Computed values

crystal  symmetry  system  method  remark  result  experiment
ZnNiGaO4  #15  at 300 K  r2SCAN+U  -  lattice thermal conductivity along the a axis within a single 100 nm grain 11 W/mK; b-axis κ_ph within one 100 nm crystallite 9.7 W/mK; c-axis lattice thermal conductivity of a single 100 nm grain 11 W/mK  -
Rh3Te4  #227  -  r²SCAN  -  nearest-neighbour bond length d(Rh–Te) 2.54 Å  -
Hf4AuZnC2  #187  -  WC  doubtful: it includes the strain energy of another functional's geometry  heat of formation -0.68 eV atom⁻¹  -
PdPtZn  Cm  -  r²SCAN  -  optical absorption per unit volume of a small spherical particle in water between 400 and 700 nm 19 μm²/μm³; optical absorption per unit volume of a small spherical particle in water between 700 and 1350 nm 4.3 μm²/μm³  -
Mn3Pd7  #65  (511) face  r²SCAN  -  surface energy per unit area 1.52 J/m2  -
Ti5S8  Pm  -  r2SCAN+rVV10  -  density of states at the Fermi energy 0.47 per eV per atom  -
In2Se2S  C2/m  S vacancy  r2SCAN+rVV10 with HSE06 band edges  further charges may be stable; The perfect crystal gains by a distortion that a defect or a carrier set off in another calculation, so it is probably unstable at 0 K, and these numbers are for the undistorted form  (+2/0) charge transition level above the VBM 0.96 eV; (+2/0) charge transition level below the CBM 1.03 eV  -
Mn3Pt  P-4m2  (100) surface, ending in 2 Mn over MnPt  r²SCAN  -  electron work function 4.01 eV  -
Ti5CoPd4  #25  -  r²SCAN  -  elastic stiffness C44 73.1 GPa; elastic stiffness C55 77.8 GPa; elastic stiffness C66 32.8 GPa  -
PdNiSn  P4/nmm  -  AM05  -  min. optical phonon freq. at Γ (imag. as negative) 52.66 cm⁻¹  -
Li2MnSnBr6  #146  -  r2SCAN+U+rVV10 shifted to the HSE06 gap  -  n(0) 2.08; electronic part of the relative permittivity (ε_el) 4.34; real part of the complex refractive index at 589 nm 2.18; birefringence in the long-wavelength limit 0.011; birefringence at 589 nm 0.009; Abbe number 15  -
LaCuGa  C2/m  -  r²SCAN  -  unscreened plasma frequency 3.33 eV; rms band velocity at the Fermi level 3.88 ×10⁵ m/s; λ × ρ_0 19.0 ×10⁻¹⁶ Ω m²; smallest principal plasma frequency 2.88 eV; highest plasma frequency ω_p in any direction 3.60 eV; electrical resistivity times electron mean free path (ρ·λ) for transport along the best axis 16.0 ×10⁻¹⁶ Ω m²  -
C26H36N2O2  #2  -  HSE  -  computed minimum direct energy gap 4.68 eV; computed electronic band gap E_g with SOC included 4.63 eV  -
Hf12TiAl3  #123  -  r²SCAN  -  principal EFG component V_zz at the Ti site -2.16 ×10²¹ V/m²; η_Q(Ti) 0.00; magnitude of C_Q(Ti) 12.9 MHz; frequency of the uppermost Ti NQR line 2.77 MHz  -
BaCeN2  P63/mmc  -  HSE  -  lattice parameter a 3.637 Å; lattice parameter c 12.61 Å; theoretical density 7.024 g/cm3; mean nearest-neighbour distance 2.533 Å; minimum atomic pair distance r_min 2.423 Å  a = 3.651, c = 12.66 Å (X-ray and neutron powder diffraction)
matlockite-type neodymium oxychloride  -  oxygen on the chlorine site (O_Cl)  r2SCAN with HSE06 band edges  -  zero-phonon line (ZPL) for electron capture at q = 0 3.63 eV; relaxation energy E_rel (electron capture, initial charge 0) 1.27 eV; average phonon energy for electron capture in charge state 0 37 meV; lower-bound estimate of the Huang–Rhys parameter S for electron trapping in charge state 0 34.2; emission peak energy for radiative electron capture in charge state 0 2.36 eV  -